First-principles data

r²SCAN run on hexagonal ZnAl (space group No. 194) finished: ratio of the second-greatest to the greatest of the three principal plasma energies = 0.97, share of sunlight that a flat surface absorbs = 11 %, transmittance of daylight through a film 10 nm thick = 9 %, plasmonic quality −ε1/ε2 at 633 nm = 2.19, reflectance at 633 nm = 90 %, contrast of the reflectance between polarisations at 633 nm = 1 points
r²SCAN run on hexagonal ThGaAl (space group No. 187) finished: states at Fermi level with spin-orbit coupling = 0.15 per eV per atom
r2SCAN+rVV10 run on hexagonal BN(0001) covered by Nb3Ge(100), lattice match 2 (remark: this method failed a lab check: work of separation) finished: work of separation = 0.522 J/m²
r2SCAN+rVV10 run on glassy Ta-Y-O (cation ratio Ta:Y = 78:22) (remark: a learned potential made the glass) finished: density = 7.64 g/cm³
r2SCAN+rVV10 run on monoclinic Ca2ScHfSb4 (space group No. 10) finished: energy of formation = -0.99 eV/atom
r²SCAN run on tetragonal K2NaDyF6 (space group No. 87) finished: volume = 16.3 Å³/atom
r²SCAN run on orthorhombic Yb2CuGe6 (space group No. 38) finished: width of hyperbolic range = 0.00 eV, mean interband ε2 from 800 to 2500 nm = 54
r²SCAN run on hexagonal GaTe, Ga 2p core level, reference: gallium, in space group 64 finished: binding energy from the valence band top = 1117.31 eV, binding energy shift = 0.91 eV, initial state part of the shift = 0.25 eV, screening part of the shift = 0.66 eV
PET-OMat-S (machine-learned potential) run on rhombohedral BaTiO3 (space group No. 160) finished: volume = 13.6 Å³/atom; vs experiment: volume = 12.84 Å³/atom (diffraction)
r²SCAN run on orthorhombic CaCN2 (space group No. 62), (011) surface plane, terminated by N over CaC, from the bulk band edges finished: surface electron affinity = 0.63 eV
r2SCAN with HSE06's shift run on amorphous As26Ge21Te48S5 (remark: a learned potential made the glass) finished: refractive index at 1550 nm = 4.026
r²SCAN run on tetragonal YScV2O8 (space group No. 119) finished: electrons per atom (filled shells, O 2p) = 4.8, band centre from the valence band top (filled shells, O 2p) = -2.06 eV
r2SCAN+rVV10 run on triclinic C8H9I3O2Te (space group No. 2) finished: field gradient Vzz (Te) = -43.4 ×10²¹ V/m², field gradient's asymmetry (Te) = 0.91
r²SCAN run on orthorhombic Sr4NF5 (space group No. 71), T/K = 300 finished: median speed (heat carriers along the best direction) = 2.0 km/s, median lifetime (heat carriers along the best direction) = 4.5 ps
r²SCAN run on monoclinic La7IrPt4 (space group No. 8) finished: volume = 29.5 Å³/atom
r²SCAN run on K3Yb(SO4)3 (space group Cc) finished: bulk over shear modulus = 1.83, longitudinal sound speed = 4.24 km/s, transverse sound speed = 2.38 km/s, mean sound speed = 2.65 km/s, Debye temperature = 319 K, minimum lattice thermal conductivity = 0.82 W/(m K)